First-principles data

1. Au2 Cu1 In1 [P4/mmm, #123]: PET-OMAD-S (machine-learned potential) E_form -0.08 eV atom⁻¹
2. LaPdAl [Pnma]: r2SCAN E_form -0.85 eV atom⁻¹
3. Mg2Si [P-62m]: r2SCAN E_form -0.11 eV atom⁻¹ [experiment: Mg2Si (Fm-3m): formation enthalpy = -67 kJ/mol, or -0.23 eV/atom]
4. TaP [P-62m]: SCAN E_form -0.33 eV atom⁻¹
5. Ca2 O1 Te1 [P4/nmm, #129]: SCAN (remark: doubtful: it includes the strain energy of another functional's geometry) E_form -2.54 eV atom⁻¹
6. ordered GeCdS0.5Te1.5 [P4/mmm, #123]: vdW-DF2 E_form -0.24 eV atom⁻¹
7. Ga1 Hf1 Zn1 [C2/m, #12]: r2SCAN E_form -0.44 eV atom⁻¹
8. Ba1 Mn4 P4 Y1 [P4/mmm, #123]: HSE06 (remark: doubtful) E_form -0.79 eV atom⁻¹
9. As1 Ga6 N2 P2 Sb1 [P1, #1]: PBEsol E_form -0.21 eV atom⁻¹
10. ordered AlAs0.5P0.5 [R3m, #160]: r2SCAN E_form -0.68 eV atom⁻¹
11. cubic Laves phase ZrMo2: optB88-vdW E_form -0.14 eV atom⁻¹ [experiment: formation enthalpy = -17.4 kJ/mol (powder, high-temperature direct synthesis calorimetry)]
12. B8 Mn1 Ti7 [Cm, #8]: PET-OMat-S (machine-learned potential) E_form -0.80 eV atom⁻¹
13. Al1 Nb1 O6 Pb2 [P4/mmm, #123]: PBEsol E_form -2.25 eV atom⁻¹
14. Ca1 Pb3 Te4 [Cmmm, #65]: r2SCAN+rVV10 E_form -0.83 eV atom⁻¹
15. Mo1 S10 Ta4 [R3m, #160]: r2SCAN+rVV10 E_form -1.23 eV atom⁻¹
16. Mn5Co [Amm2]: RPA@r2SCAN E_form 0.03 eV atom⁻¹